Computed values

| Crystal | Symmetry | System | Method | Remark | Result | measured |
|---|---|---|---|---|---|---|
| R3m GeTe(11-20) on P42/mnm MgF2(110) | - | - | r2SCAN+rVV10 with HSE06 band edges | - | valence offset (film less substrate) 6.39 eV; conduction offset (film less substrate) -2.54 eV | - |
| monoclinic AgAl3Y2 | Cm, #8 | - | DFT (r2SCAN) | - | calculated band gap 0.00 eV | - |
| La2YB3O9 | C2/c | (010) surface | DFT (r2SCAN) | - | surface energy 0.76 J/m² | - |
| La2NiIrGa | P4/nmm | - | DFT (r2SCAN) | - | colour CIELAB (L*) 77; colour CIELAB (a*) 2; colour CIELAB (b*) 3; colour CIELAB (C*) 3 | - |
| rhombohedral dithallium oxide (Tl2O) | R-3m, #166 | - | r2SCAN+rVV10 | - | volume 22.6 Å³ per atom | volume 22.51 Å³/atom (diffraction) |
| VMnFeGa | F-43m | - | DFT (r2SCAN) | - | magnetisation 0.96 T; spin polarisation at Fermi level -26 % | VMnFeGa (alloy, disordered L2_1-type Heusler, Fe/Mn mixed 50:50, Fm-3m): saturation moment per atom 0.23 μB (5 K, isothermal magnetization) |
| Ba2AgP2 | C2/m | - | r2SCAN+rVV10 | - | bulk modulus 52 GPa | - |
| triclinic BrF3RbSb | P-1, #2 | - | DFT (r2SCAN) | - | hole mass (at 16° from b) 2.2 m_e; hole mass (at 4° from a) 9.8 m_e | - |
| orthorhombic Ag10Al2Sr | Fmmm, #69 | - | DFT (r2SCAN) | - | states at the Fermi level 0.27 per eV per atom | - |
| hexagonal BGeNi3 | P63/mmc, #194 | - | DFT (r2SCAN) | - | shear modulus 79.2 GPa; Young's modulus 210 GPa; Poisson ratio 0.33; density 8.26 g/cm³; hydrostatic bulk modulus 202 GPa; universal anisotropy index 0.42 | - |
| monoclinic ISiTe | C2/m, #12 | - | r2SCAN+rVV10 | - | hole mass (at 7° from the normal to the ab plane) 0.30 m_e; hole mass (at 7° from a) 0.91 m_e; hole mass (along b) 1.4 m_e | - |
| triclinic AuGaSb | P-1, #2 | Sb-121 Moessbauer spectrometry | DFT (r2SCAN) | - | isomer shift against InSb (Sb) -2.10 mm/s; quadrupole coupling (Sb) 3.32 mm/s; field gradient Vzz (Sb) -7.56 ×10²¹ V/m²; field gradient's asymmetry (Sb) 0.88 | - |
| trigonal Gd2PoS2 | P-3m1, #164 | - | r2SCAN+rVV10 | - | magnetic moment 0.00 μB per atom | - |
| monoclinic HfHgPt | P21/m, #11 | - | r2SCAN+SOC | - | density of states within about 0.4 eV of the Fermi level 0.407 states/eV per atom | - |
| La3AgGeS7 | P63 | at 600 K | DFT (r2SCAN) | - | lattice thermal conductivity within one 100 nm grain (a) 0.73 W/(m K); lattice thermal conductivity within one 100 nm grain (b) 0.73 W/(m K); lattice thermal conductivity within one 100 nm grain (c) 1.4 W/(m K) | - |
| zinc-blende gallium monoarsenide | F-43m, #216 | (Ga_{As}–Zn_{Ga}) defect complex | hybrid DFT (HSE06) | - | transition level above valence band (+1/0) 0.08 eV; transition level below conduction band (+1/0) 1.27 eV; transition level above valence band (0/-1) 0.31 eV; transition level below conduction band (0/-1) 1.03 eV; transition level above valence band (-1/-2) 1.28 eV; transition level below conduction band (-1/-2) 0.07 eV | - |
| cubic silver (111)/monoclinic scandium niobate (010) junction | - | - | r2SCAN+rVV10 | this method failed a lab check: work of separation | work of separation 0.686 J/m² | - |
| triclinic BO8P2RbZn | P-1, #2 | p-type carriers | HSE06 + spin-orbit coupling | The holes are so heavy that they may hop rather than move in bands, which the calculation assumes | Seebeck coefficient at 600 K (doping 1e+18 per cm³) 852 μV/K; Seebeck coefficient at 600 K (doping 1e+19 per cm³) 654 μV/K; Seebeck coefficient at 600 K (doping 1e+20 per cm³) 456 μV/K; Seebeck coefficient at 600 K (doping 1e+21 per cm³) 259 μV/K | - |
| tetragonal As2AuGe | I-42d, #122 | - | DFT (r2SCAN) | - | states at Fermi level with spin-orbit coupling 0.41 per eV per atom | - |
| Ba2ZnF6 | I4/mmm | - | DFT (r2SCAN) | - | calculated band gap 5.71 eV | - |
| C12H16N2O4 | P21/c | - | r2SCAN+rVV10 | - | electrons per atom (filled shells, N 2p) 3.8; band centre from the valence band top (filled shells, N 2p) -4.92 eV | - |
| orthorhombic Pd3S (001)/orthorhombic titanium monosilicide (001) junction | - | - | r2SCAN+rVV10 | - | work of separation 3.52 J/m²; shortest distance across 2.25 Å; contact potential 1.05 eV | - |
| orthorhombic AlMgS4Ti | Imma, #74 | - | DFT (r2SCAN) | - | mean Bader basin volume (Mg) 6.4 Å³; mean Bader basin volume (Al) 4.8 Å³; mean Bader basin volume (Ti) 9.9 Å³; mean Bader basin volume (S) 28.9 Å³ | - |
| hexagonal MnNb3Se6(10-10) slab | P6322, #182 | a half layer of Nb2Se4 termination above MnNb2Se4 | DFT (r2SCAN) | - | outer atoms move out from slab middle (Se) 0.03 Å; outer atoms move out from slab middle (Nb) -0.41 Å | - |
| Zr6Ge2Si | P-62m | - | DFT (r2SCAN) | - | reflectance (450 nm) 37 %; reflectance (550 nm) 54 %; reflectance (633 nm) 59 %; reflectance (650 nm) 60 % | - |
| monoclinic MoS6Ta2 | C2/m, #12 | - | r2SCAN+rVV10 | - | colour CIELAB (L*) 69; colour CIELAB (a*) -5; colour CIELAB (b*) 0.00; colour CIELAB (C*) 5 | - |
| tetragonal BeTe2Zn | P-4m2, #115 | - | r2SCAN+rVV10 | - | rms displacement at 298 K (Zn, c) 0.107 Å; rms displacement at 298 K (Zn, perpendicular to c) 0.111 Å; rms displacement at 298 K (Be, c) 0.110 Å; rms displacement at 298 K (Be, perpendicular to c) 0.109 Å; rms displacement at 298 K (Te, c) 0.093 Å; rms displacement at 298 K (Te, perpendicular to c) 0.093 Å | - |
| cubic Al4LaY | F-43m, #216 | - | DFT (r2SCAN) | - | bulk modulus 75 GPa | - |
| hexagonal AlCuMg14 | P-6m2, #187 | Al_{i}⁰, 48-atom cell | DFT (r2SCAN) | - | density of states within about 0.4 eV of the Fermi level 0.356 states/eV per atom | - |
| trigonal Co3SbSi5 | P-3m1, #164 | - | DFT (r2SCAN) | - | mass that the first step takes up as Cu 115.8 % | - |
| hexagonal N2WZn | P63mc, #186 | at 300 K | DFT (r2SCAN) | - | median free path (heat carriers) 45 nm; median speed (heat carriers) 3.3 km/s; median lifetime (heat carriers) 12 ps | - |
| orthorhombic CuNaS3Zr | Cmcm, #63 | S_{i}, in the growth that favours it most | r2SCAN with HSE06 band edges | further charges may be stable | formation energy with Fermi level at valence band top (charge 0) 1.60 eV; formation energy with Fermi level at valence band top (charge -1) 3.16 eV; formation energy with Fermi level at valence band top (charge -2) 4.83 eV | - |